Simulation summary

compound & symmetry & method & Poisson's ratio (Hill average) & longitudinal speed of sound in a polycrystal [km/s] & transverse speed of sound in a polycrystal [km/s] & elastic Debye temperature [K] & lab value \\
\hline
pyrite-type GeO2 & - & DFT (PBEsol) & 0.251 & 8.343 & 4.811 & 772.9 & GeO2 (amorphous): Poisson's ratio 0.21; GeO2 (rutile, P42/mnm): longitudinal speed of sound 8.56 km/s (293 K, Hill average of single-crystal elastic constants, ultrasonic pulse), transverse speed of sound 4.85 km/s (polycrystal); GeO2 (tetragonal, P42/mnm): Debye temperature 870 K \\
A15 Mo3Ir & - & DFT (PBEsol) & 0.328 & 5.932 & 3.000 & 405.6 & Debye temperature 452 K (calorimetric, specific heat) \\
Hf2ZrVN4 & Pmmm & DFT (PBEsol) & 0.260 & 6.816 & 3.883 & 581.0 & - \\
PtGeS & P2_13 & PET-MAD-S 1.6 (machine-learned potential) & 0.273 & 5.060 & 2.828 & 362.6 & - \\